Within LAK, PdNiAgIn2 (P3m1) is found to have a DOS near EF (about ±0.2 eV) of 0.534 states/eV per atom. Within DFT (PBEsol), Bi2HgSn (Fm-3m, No. 225) (remark: doubtful) is found to have a DOS near EF (about ±0.2 eV) of 0.644 states/eV per atom and a mean Fermi velocity ⟨vF⟩ of 8.360 10⁵ m/s. CoFeGaTi (F-43m, No. 216) was studied in WC, where its DOS near EF (about ±0.2 eV) equals 0.189 states/eV per atom and its mean Fermi velocity ⟨vF⟩ equals 2.322 10⁵ m/s. Within DFT (r2SCAN), C4MoSi2Ti (P3m1, No. 156) (at 12 GPa) is found to have a DOS near EF (about ±0.2 eV) of 0.217 states/eV per atom. TaTi3Zn2 (P-3m1, No. 164) (same cell size and shape as Ti3TaSn2) was studied in PBEsol+SOC, where its DOS near EF (about ±0.2 eV) equals 1.468 states/eV per atom. the CaGe2MnPd(100) surface (I-4m2, No. 119) (d_slab = 8.3 Å) was studied in r²SCAN+rVV10, where its DOS near EF (about ±0.2 eV) equals 0.528 states/eV per atom and its maximum local spin moment equals 3.956 μB. HfInNiPt (F-43m, No. 216) was studied in DFT (r2SCAN), where its DOS near EF (about ±0.2 eV) equals 0.598 states/eV per atom and its mean Fermi velocity ⟨vF⟩ equals 4.760 10⁵ m/s. Within MS0, SSc2 (P63mc, No. 186) (at 2 GPa) is found to have a DOS near EF (about ±0.2 eV) of 0.885 states/eV per atom. Within r²SCAN+SOC, the GePt2Y(001) surface (Pnma, No. 62) (d_slab = 8.3 Å) (remark: doubtful) is found to have a DOS near EF (about ±0.2 eV) of 0.368 states/eV per atom. AgHfIn (P63/mmc, No. 194) (same cell size and shape as HfPdIn) was studied in WC, where its DOS near EF (about ±0.2 eV) equals 0.618 states/eV per atom. CrSi (P213, No. 198) ((110) biaxial strain, ε = -1.5%) was studied in TPSS (remark: doubtful: the average over energy may be far from the value at the Fermi level itself, and can even change the other way), where its DOS near EF (about ±0.2 eV) equals 1.017 states/eV per atom. Within DFT (r2SCAN), BiIn2Te (P4/mmm, No. 123) (same cell size and shape as In2BiSe) is found to have a DOS near EF (about ±0.2 eV) of 0.312 states/eV per atom and a mean Fermi velocity ⟨vF⟩ of 10.78 10⁵ m/s. Within DFT (PBEsol), the (001) surface of Mg5ZnGa6 (Immm) (12.7 Å film) (remark: doubtful) is found to have a DOS near EF (about ±0.2 eV) of 0.364 states/eV per atom. TiTaSTe3 (P3m1) was studied in DFT (r2SCAN), where its DOS near EF (about ±0.2 eV) equals 0.612 states/eV per atom. HfZrNbTe6 (P3m1) (-0.8% biaxial strain in the (0001) plane) was studied in hybrid DFT (HSE06), where its DOS near EF (about ±0.2 eV) equals 0.358 states/eV per atom. Ti3Ir2NiAl3 (P-62m) was studied in optB88-vdW, where its DOS near EF (about ±0.2 eV) equals 0.347 states/eV per atom. Within DFT (PBEsol), CoAgInSb (P2/m) is found to have a DOS near EF (about ±0.2 eV) of 0.576 states/eV per atom. CuPb5Y (P4/mmm, No. 123) was studied in DFT (PBEsol), where its DOS near EF (about ±0.2 eV) equals 0.469 states/eV per atom. C5MoSi3W (R3m, No. 160) was studied in vdW-DF-cx, where its DOS near EF (about ±0.2 eV) equals 0.319 states/eV per atom. Hf3Sn (Pm-3n) (on the lattice of Ta3Sn) was studied in DFT (r2SCAN), where its DOS near EF (about ±0.2 eV) equals 0.973 states/eV per atom. Within hybrid DFT (HSE06), B2CCu2La (I4/mmm, No. 139) is found to have a DOS near EF (about ±0.2 eV) of 0.222 states/eV per atom. the AlGeSc(010) surface (Cmcm, No. 63) (d_slab = 9.8 Å) was studied in DFT (r2SCAN), where its DOS near EF (about ±0.2 eV) equals 0.330 states/eV per atom. the MoV(100) surface (Pmmn, No. 59) (d_slab = 9.2 Å) was studied in DFT (PBEsol), where its DOS near EF (about ±0.2 eV) equals 1.059 states/eV per atom. Within AM05, TiNbSiGe (Pmm2) (remark: doubtful) is found to have a DOS near EF (about ±0.2 eV) of 0.589 states/eV per atom and a mean Fermi velocity ⟨vF⟩ of 4.634 10⁵ m/s. CuLi2 (P4/mmm, No. 123) was studied in DFT (r2SCAN), where its DOS near EF (about ±0.2 eV) equals 0.332 states/eV per atom, its Drude plasma energy ħω_p averaged over directions equals 7.010 eV, its unscreened plasma energy in the basal plane equals 7.635 eV, its ħω_p,c equals 5.555 eV, its bulk resistivity × MFP, directional mean equals 9.351 10⁻¹⁶ Ω m² and its product of resistivity and electron mean free path in the ab plane equals 8.100 10⁻¹⁶ Ω m². AgS2Te (Pmn21, No. 31) ((010) biaxial strain, ε = -1%) was studied in r²SCAN+SOC (remark: doubtful: the average over energy may be far from the value at the Fermi level itself, and can even change the other way), where its DOS near EF (about ±0.2 eV) equals 0.190 states/eV per atom. OPb3Si (Pm-3m, No. 221) was studied in DFT (r2SCAN), where its DOS near EF (about ±0.2 eV) equals 0.205 states/eV per atom. L12 TiAl3 (Pm-3m) (+1.5% biaxial strain in the (001) plane) was studied in DFT (LDA), where its DOS near EF (about ±0.2 eV) equals 0.609 states/eV per atom and its mean Fermi velocity ⟨vF⟩ equals 5.091 10⁵ m/s. AlCaGaIr (R3m, No. 160) was studied in DFT (PBEsol), where its DOS near EF (about ±0.2 eV) equals 0.398 states/eV per atom, its mean Fermi velocity ⟨vF⟩ equals 5.329 10⁵ m/s, its polycrystalline shear modulus in the Voigt-Reuss-Hill approximation equals 38.52 GPa, its isotropic Young's modulus in the Voigt–Reuss–Hill (VRH) scheme equals 98.79 GPa, its elastic constant C11 equals 183.6 GPa and its elastic constant C12 equals 82.52 GPa. WC-type NNb was studied in DFT (LDA), where its DOS near EF (about ±0.2 eV) equals 0.131 states/eV per atom, its Drude plasma energy ħω_p averaged over directions equals 1.774 eV, its ħω_p,c equals 1.492 eV, its bulk resistivity × MFP, directional mean equals 52.23 10⁻¹⁶ Ω m², its product of resistivity and electron mean free path in the ab plane equals 46.48 10⁻¹⁶ Ω m² and its ρ0 × λ (∥ c) equals 69.40 10⁻¹⁶ Ω m². As measured, NNb (Fm-3m) has a plasma energy of 9.15 eV (film, Drude-Lorentz fit to a published dielectric function) and a plasma energy of 10.6 eV (film, ellipsometry). Si2Ta3W (Fmm2, No. 42) was studied in WC, where its DOS near EF (about ±0.2 eV) equals 0.734 states/eV per atom. Within DFT (PBEsol), the GaNiRuV(100) surface (I-4m2, No. 119) (d_slab = 7.6 Å) is found to have a DOS near EF (about ±0.2 eV) of 0.861 states/eV per atom.